AlFeSi (No. 43)
functional: r²SCAN
V/N: 12.1 A^3/atom

AuCu (No. 59)
functional: PET-OMAD-S (machine-learned potential)
V/N: 14.3 A^3/atom
measured: AuCu (P4/mmm): volume = 14.39 Å³/atom (diffraction)

AuPdPtZn (No. 99)
functional: r²SCAN
E$_{f}$: -0.35 eV per atom

Al$_{2}$CTe (No. 122)
functional: r²SCAN
total (electronic + ionic) dielectric constant: 12.8

AgCoSc$_{2}$Sn$_{2}$ (No. 156)
functional: r²SCAN
elastic tensor component C$_{11}$: 155 GPa
elastic tensor component C$_{12}$: 80.9 GPa
elastic tensor component C$_{13}$: 45.9 GPa
elastic tensor component C$_{33}$: 108 GPa
elastic tensor component C$_{44}$: 54.6 GPa
elastic tensor component C$_{14}$: 10.1 GPa

AlF$_{6}$LiPd (No. 163)
functional: r²SCAN
energy above the convex hull: 0.0 meV/atom
cohesive energy (E$_{coh}$): 4.52 eV per atom
crystal density: 4.32 g/cc

Mn13O16(PO4)2 (I212121)
functional: r2SCAN+U
E$_{f}$: -2.11 eV per atom

Br$_{8}$Cu$_{2}$Pu (No. 12)
functional: r2SCAN+rVV10 shifted to the HSE06 gap
calculated blueshift of the absorption onset from the bandgap: 0.14 eV
direct absorption onset at α = 10 μm⁻¹: 1.55 eV
theoretical maximum power conversion efficiency of a 0.5 μm thick solar cell from direct absorption: 29.9 %

Fr4PtO4 (I4/m)
functional: r2SCAN+rVV10
EFG V$_{zz}$ (Fr): 24.3 ×10²¹ V/m²
asymmetry parameter of the electric field gradient at Fr: 0.08
EFG V$_{zz}$ (O): 7.32 ×10²¹ V/m²
asymmetry parameter of the electric field gradient at O: 0.63
magnitude of e²qQ/h at the O site: 4.53 MHz
highest zero-field quadrupole resonance frequency of the O nuclei: 1.27 MHz

Br$_{6}$GaRb$_{2}$Y (No. 148), lattice fixed to that of Rb$_{2}$ScGaBr$_{6}$
functional: r²SCAN
⟨d$_{NN}$⟩: 2.908 Å
⟨d$_{NN}$⟩ (Y site, 6-fold coordination): 2.768 Å

F$_{2}$OSb$_{2}$Sr$_{2}$Zr$_{2}$ (No. 139)
functional: r²SCAN
DOS(E$_{F}$): 0.11 per eV per atom

GaInO$_{4}$Zn (No. 10), complex formed by a gallium-site vacancy and an oxygen-site vacancy, long-range-ordered alloy
functional: HSE06
remark: v_Ga(-2) can rearrange into a lower defect; v_Ga can rearrange into a lower defect
association energy ($\mathrm{V_{Ga}}$′′ + $\mathrm{V_{O}}^{••}$ ⇌ ($\mathrm{V_{Ga}}$-$\mathrm{V_{O}}$)$^{×}$, > 0 is attractive): 2.61 eV

AgAs$_{2}$BaLi (No. 119)
functional: r²SCAN
ε$_{2}$ at 3 eV excluding the intraband (Drude) term: 11
ε$_{2}$ at 5 eV excluding the intraband (Drude) term: 6.8

BeAg2I3Br (Cm)
functional: PBEsol
ε$_{∞}$ (isotropic average): 4.574
directionally averaged long-wavelength refractive index: 2.139

Ru (0001) coating on diamond-type C (110)
functional: r2SCAN+rVV10 with HSE06 band edges
electron barrier height: 4.13 eV

F$_{6}$Li$_{2}$NaRu (No. 146)
functional: r2SCAN shifted to the HSE06 gap
long-wavelength index of refraction: 1.51
optical permittivity ε$_{opt}$: 2.28
real refractive index (589 nm): 1.52
long-wavelength birefringence: 0.013
birefringence at a wavelength of 589 nm: 0.013
constringence: 47